Computed values

Crystal & Space group & Case & measured & Functional & Result \\
\hline
orthorhombic Mo$_2$RhPt & Pmmm, #47 & - & - & PET-OMAD-S (machine-learned potential) & minimum optical phonon frequency ω$_{min}$ at the Γ point (imaginary modes negative) 116.3 cm-1; coefficient of linear expansion at room temperature averaged over the three principal axes 8.059 10⁻⁶/K; macroscopic Grüneisen parameter at room temperature 2.451; C$_p$ at room temperature 96.24 J/(mol K); entropy at 298.15 K 130.52 J/(mol K) \\
orthorhombic MgCa$_2$S$_3$ & Immm, #71 & - & - & PET-OMAD-S (machine-learned potential) & minimum optical phonon frequency ω$_{min}$ at the Γ point (imaginary modes negative) 109.7 cm-1; coefficient of linear expansion at room temperature averaged over the three principal axes 14.61 10⁻⁶/K; macroscopic Grüneisen parameter at room temperature 1.490; C$_p$ at room temperature 140.40 J/(mol K); entropy at 298.15 K 169.62 J/(mol K) \\
Sc2Te3 & Immm & - & - & PBEsol & minimum optical phonon frequency ω$_{min}$ at the Γ point (imaginary modes negative) 53.47 cm-1; C$_p$ at room temperature 121.70 J/(mol K); entropy at 298.15 K 203.50 J/(mol K) \\
cubic Lu$_3$ZrO & Pm$\bar{3}$m, #221 & - & - & r2SCAN & minimum optical phonon frequency ω$_{min}$ at the Γ point (imaginary modes negative) 98.49 cm-1; coefficient of linear expansion at room temperature averaged over the three principal axes 11.54 10⁻⁶/K; macroscopic Grüneisen parameter at room temperature 1.513; C$_p$ at room temperature 124.20 J/(mol K); entropy at 298.15 K 198.30 J/(mol K) \\
orthorhombic Ru$_2$CuAg & Pmmm, #47 & - & - & PET-OMAD-S (machine-learned potential) & minimum optical phonon frequency ω$_{min}$ at the Γ point (imaginary modes negative) 78.56 cm-1; coefficient of linear expansion at room temperature averaged over the three principal axes 10.40 10⁻⁶/K; macroscopic Grüneisen parameter at room temperature 2.149; C$_p$ at room temperature 96.84 J/(mol K); entropy at 298.15 K 139.04 J/(mol K) \\
orthorhombic In$_6$PAs$_4$Sb & Pmm2, #25 & - & - & PET-OMAD-S (machine-learned potential) & minimum optical phonon frequency ω$_{min}$ at the Γ point (imaginary modes negative) 33.85 cm-1; coefficient of linear expansion at room temperature averaged over the three principal axes 4.503 10⁻⁶/K; macroscopic Grüneisen parameter at room temperature 0.519; C$_p$ at room temperature 285.0 J/(mol K); entropy at 298.15 K 480.0 J/(mol K) \\
ScIr2In & Fm-3m & - & - & LDA & minimum optical phonon frequency ω$_{min}$ at the Γ point (imaginary modes negative) 140.1 cm-1; coefficient of linear expansion at room temperature averaged over the three principal axes 8.010 10⁻⁶/K; macroscopic Grüneisen parameter at room temperature 2.059; C$_p$ at room temperature 95.92 J/(mol K); entropy at 298.15 K 136.28 J/(mol K) \\
Ti2TaAl5 & I4/mmm & - & - & r2SCAN & minimum optical phonon frequency ω$_{min}$ at the Γ point (imaginary modes negative) 137.6 cm-1; coefficient of linear expansion at room temperature averaged over the three principal axes 8.963 10⁻⁶/K; macroscopic Grüneisen parameter at room temperature 1.498; C$_p$ at room temperature 181.12 J/(mol K); entropy at 298.15 K 192.56 J/(mol K) \\
tetragonal Ti$_2$WAl & P4/mmm, #123 & - & - & PET-OMAD-S (machine-learned potential) & minimum optical phonon frequency ω$_{min}$ at the Γ point (imaginary modes negative) 185.8 cm-1; coefficient of linear expansion at room temperature averaged over the three principal axes 7.837 10⁻⁶/K; macroscopic Grüneisen parameter at room temperature 1.356; C$_p$ at room temperature 91.60 J/(mol K); entropy at 298.15 K 109.24 J/(mol K) \\
Ti2ZrN3 & I4/mmm & - & - & PET-OMAD-S (machine-learned potential) & minimum optical phonon frequency ω$_{min}$ at the Γ point (imaginary modes negative) 179.5 cm-1; coefficient of linear expansion at room temperature averaged over the three principal axes 6.524 10⁻⁶/K; macroscopic Grüneisen parameter at room temperature 1.580; C$_p$ at room temperature 115.08 J/(mol K); entropy at 298.15 K 104.46 J/(mol K) \\
AgS2 & Pa-3 & - & - & PBEsol & minimum optical phonon frequency ω$_{min}$ at the Γ point (imaginary modes negative) 65.29 cm-1; coefficient of linear expansion at room temperature averaged over the three principal axes 13.39 10⁻⁶/K; macroscopic Grüneisen parameter at room temperature 1.451; C$_p$ at room temperature 70.71 J/(mol K); entropy at 298.15 K 103.05 J/(mol K) \\
orthorhombic InAsO$_4$ (indium arsenate) & Cmmm, #65 & - & InAsO4 (phase not stated): heat capacity 119.32 J/(mol K) (298 K) & PBEsol & minimum optical phonon frequency ω$_{min}$ at the Γ point (imaginary modes negative) 57.28 cm-1; coefficient of linear expansion at room temperature averaged over the three principal axes 5.473 10⁻⁶/K; macroscopic Grüneisen parameter at room temperature 1.042; C$_p$ at room temperature 112.44 J/(mol K); entropy at 298.15 K 112.92 J/(mol K) \\
orthorhombic HfPdSi & Pnma, #62 & - & - & PBEsol & minimum optical phonon frequency ω$_{min}$ at the Γ point (imaginary modes negative) 104.9 cm-1; coefficient of linear expansion at room temperature averaged over the three principal axes 7.909 10⁻⁶/K; macroscopic Grüneisen parameter at room temperature 1.847; C$_p$ at room temperature 68.79 J/(mol K); entropy at 298.15 K 89.25 J/(mol K) \\
orthorhombic NiSb$_2$ (nickel diantimonide) & Pnnm, #58 & - & - & r2SCAN & minimum optical phonon frequency ω$_{min}$ at the Γ point (imaginary modes negative) 88.39 cm-1; coefficient of linear expansion at room temperature averaged over the three principal axes 10.13 10⁻⁶/K; macroscopic Grüneisen parameter at room temperature 1.541; C$_p$ at room temperature 73.14 J/(mol K); entropy at 298.15 K 108.06 J/(mol K) \\
monoclinic La$_2$Zr$_2$O$_7$ (lanthanum zirconate) & C2/m, #12 & - & La2Zr2O7 (Fd-3m): linear thermal expansion coefficient 9.1 10⁻⁶/K (293 to 1273 K) & PET-OMAD-S (machine-learned potential) & minimum optical phonon frequency ω$_{min}$ at the Γ point (imaginary modes negative) 81.52 cm-1; coefficient of linear expansion at room temperature averaged over the three principal axes 6.682 10⁻⁶/K; macroscopic Grüneisen parameter at room temperature 0.987; C$_p$ at room temperature 227.3 J/(mol K); entropy at 298.15 K 267.0 J/(mol K) \\
tetragonal Zr$_2$N$_2$O & I4/mmm, #139 & - & - & r2SCAN & minimum optical phonon frequency ω$_{min}$ at the Γ point (imaginary modes negative) 169.0 cm-1; C$_p$ at room temperature 93.05 J/(mol K); entropy at 298.15 K 93.40 J/(mol K) \\
L12 VRh$_3$ & - & - & - & PBEsol & minimum optical phonon frequency ω$_{min}$ at the Γ point (imaginary modes negative) 135.4 cm-1; coefficient of linear expansion at room temperature averaged over the three principal axes 8.202 10⁻⁶/K; macroscopic Grüneisen parameter at room temperature 2.377; C$_p$ at room temperature 96.64 J/(mol K); entropy at 298.15 K 119.40 J/(mol K) \\
tetragonal InSb (indium antimonide) & P4$_2$/mnm, #136 & - & InSb (F-43m): Grüneisen parameter 0.5 (298 K); InSb (sphalerite, F-43m): heat capacity 49.4 J/(mol K) (298.2 K); InSb (zincblende, F-43m): linear thermal expansion coefficient 4.9 10⁻⁶/K (300 K), standard entropy 86.2 J/(mol K) (298 K) & PBEsol & minimum optical phonon frequency ω$_{min}$ at the Γ point (imaginary modes negative) 10.76 cm-1; coefficient of linear expansion at room temperature averaged over the three principal axes 4.604 10⁻⁶/K; macroscopic Grüneisen parameter at room temperature 0.486; C$_p$ at room temperature 48.52 J/(mol K); entropy at 298.15 K 90.26 J/(mol K) \\
orthorhombic InAl$_2$Sb$_3$ & Pmn2$_1$, #31 & - & - & r2SCAN & minimum optical phonon frequency ω$_{min}$ at the Γ point (imaginary modes negative) 38.41 cm-1; coefficient of linear expansion at room temperature averaged over the three principal axes 4.602 10⁻⁶/K; macroscopic Grüneisen parameter at room temperature 0.577; C$_p$ at room temperature 139.68 J/(mol K); entropy at 298.15 K 217.98 J/(mol K) \\
orthorhombic MgCd$_3$Se$_2$Te$_2$ & Cmm2, #35 & - & - & PBEsol & minimum optical phonon frequency ω$_{min}$ at the Γ point (imaginary modes negative) 36.12 cm-1; coefficient of linear expansion at room temperature averaged over the three principal axes 3.358 10⁻⁶/K; macroscopic Grüneisen parameter at room temperature 0.348; C$_p$ at room temperature 192.08 J/(mol K); entropy at 298.15 K 347.28 J/(mol K) \\
Cu3Au-type Cu$_3$Pt & - & - & - & r2SCAN & minimum optical phonon frequency ω$_{min}$ at the Γ point (imaginary modes negative) 141.5 cm-1; coefficient of linear expansion at room temperature averaged over the three principal axes 12.06 10⁻⁶/K; macroscopic Grüneisen parameter at room temperature 2.159; C$_p$ at room temperature 98.04 J/(mol K); entropy at 298.15 K 137.60 J/(mol K) \\
ScNbO4 & C2/m & - & - & r2SCAN & minimum optical phonon frequency ω$_{min}$ at the Γ point (imaginary modes negative) 82.38 cm-1; coefficient of linear expansion at room temperature averaged over the three principal axes 2.393 10⁻⁶/K; macroscopic Grüneisen parameter at room temperature 0.526; C$_p$ at room temperature 112.50 J/(mol K); entropy at 298.15 K 108.48 J/(mol K) \\
α-quartz silica (SiO2) & - & - & linear thermal expansion coefficient 13.2 10⁻⁶/K (quartz, polycrystal, 293 to 573 K), linear thermal expansion coefficient 13.7 10⁻⁶/K (quartz, in the basal plane), linear thermal expansion coefficient 14 10⁻⁶/K (low quartz, along c, 273 to 833 K), Grüneisen parameter 0.667 (quartz, thermal Grüneisen parameter), heat capacity 44.7 J/(mol K) (α-quartz, 293 K) & PET-OMAD-S (machine-learned potential) & minimum optical phonon frequency ω$_{min}$ at the Γ point (imaginary modes negative) 123.2 cm-1; coefficient of linear expansion at room temperature averaged over the three principal axes 5.527 10⁻⁶/K; basal-plane linear expansion coefficient α$_⊥$ at room temperature 4.577 10⁻⁶/K; α$_c$ at room temperature 7.429 10⁻⁶/K; macroscopic Grüneisen parameter at room temperature 0.286; C$_p$ at room temperature 45.69 J/(mol K) \\
cubic PtAs$_2$ (platinum diarsenide) & Pa$\bar{3}$, #205 & - & - & PET-OMAD-S (machine-learned potential) & minimum optical phonon frequency ω$_{min}$ at the Γ point (imaginary modes negative) 99.82 cm-1; coefficient of linear expansion at room temperature averaged over the three principal axes 7.770 10⁻⁶/K; macroscopic Grüneisen parameter at room temperature 1.531; C$_p$ at room temperature 70.50 J/(mol K); entropy at 298.15 K 92.64 J/(mol K) \\
orthorhombic BAl$_4$As$_4$Sb & Imm2, #44 & - & - & PBEsol & minimum optical phonon frequency ω$_{min}$ at the Γ point (imaginary modes negative) 47.86 cm-1; coefficient of linear expansion at room temperature averaged over the three principal axes 3.222 10⁻⁶/K; macroscopic Grüneisen parameter at room temperature 0.436; C$_p$ at room temperature 218.2 J/(mol K); entropy at 298.15 K 284.0 J/(mol K) \\
LaCuSn & F-43m & - & - & PBEsol & minimum optical phonon frequency ω$_{min}$ at the Γ point (imaginary modes negative) 136.0 cm-1; coefficient of linear expansion at room temperature averaged over the three principal axes 12.32 10⁻⁶/K; macroscopic Grüneisen parameter at room temperature 1.645; C$_p$ at room temperature 74.37 J/(mol K); entropy at 298.15 K 121.83 J/(mol K) \\
ZrHfN2 & Pmmn & - & - & r2SCAN & minimum optical phonon frequency ω$_{min}$ at the Γ point (imaginary modes negative) 115.6 cm-1; coefficient of linear expansion at room temperature averaged over the three principal axes 6.507 10⁻⁶/K; macroscopic Grüneisen parameter at room temperature 1.899; C$_p$ at room temperature 80.88 J/(mol K); entropy at 298.15 K 84.72 J/(mol K) \\
tetragonal RhPtRuAl$_3$ & P4mm, #99 & - & - & PBEsol & minimum optical phonon frequency ω$_{min}$ at the Γ point (imaginary modes negative) 93.14 cm-1; coefficient of linear expansion at room temperature averaged over the three principal axes 8.952 10⁻⁶/K; basal-plane linear expansion coefficient α$_⊥$ at room temperature 10.22 10⁻⁶/K; α$_c$ at room temperature 6.406 10⁻⁶/K; macroscopic Grüneisen parameter at room temperature 2.067; C$_p$ at room temperature 137.10 J/(mol K) \\
hcp barium (Ba) & - & - & heat capacity 26.4 J/(mol K) (II, 298 K); Ba (Im-3m): linear thermal expansion coefficient 20.6 10⁻⁶/K (298 K, CRC Handbook value); Ba (bcc, Im-3m): Grüneisen parameter 0.86 & PBEsol & minimum optical phonon frequency ω$_{min}$ at the Γ point (imaginary modes negative) 28.26 cm-1; coefficient of linear expansion at room temperature averaged over the three principal axes 18.50 10⁻⁶/K; basal-plane linear expansion coefficient α$_⊥$ at room temperature 17.22 10⁻⁶/K; α$_c$ at room temperature 21.04 10⁻⁶/K; macroscopic Grüneisen parameter at room temperature 0.628; C$_p$ at room temperature 26.22 J/(mol K) \\
cubic FeCoAl$_2$ & Fm$\bar{3}$m, #225 & 5 GPa & - & PBEsol & minimum optical phonon frequency ω$_{min}$ at the Γ point (imaginary modes negative) 254.2 cm-1; coefficient of linear expansion at room temperature averaged over the three principal axes 7.790 10⁻⁶/K; macroscopic Grüneisen parameter at room temperature 1.557; C$_p$ at room temperature 87.28 J/(mol K); entropy at 298.15 K 82.24 J/(mol K) \\
Fe3GaN & Pm-3m & - & - & PET-OMAD-S (machine-learned potential) & minimum optical phonon frequency ω$_{min}$ at the Γ point (imaginary modes negative) 155.9 cm-1; coefficient of linear expansion at room temperature averaged over the three principal axes 9.219 10⁻⁶/K; macroscopic Grüneisen parameter at room temperature 2.005; C$_p$ at room temperature 104.80 J/(mol K); entropy at 298.15 K 122.00 J/(mol K) \\
tetragonal LaVO$_4$ (lanthanum vanadate) & I4$_1$/a, #88 & initial space group I41/a & LaVO4 (P21/c): linear thermal expansion coefficient 9.74 10⁻⁶/K (303 to 1173 K, high-temperature powder XRD) & r2SCAN & minimum optical phonon frequency ω$_{min}$ at the Γ point (imaginary modes negative) 106.3 cm-1; coefficient of linear expansion at room temperature averaged over the three principal axes 6.960 10⁻⁶/K; macroscopic Grüneisen parameter at room temperature 1.228; C$_p$ at room temperature 114.12 J/(mol K); entropy at 298.15 K 122.52 J/(mol K) \\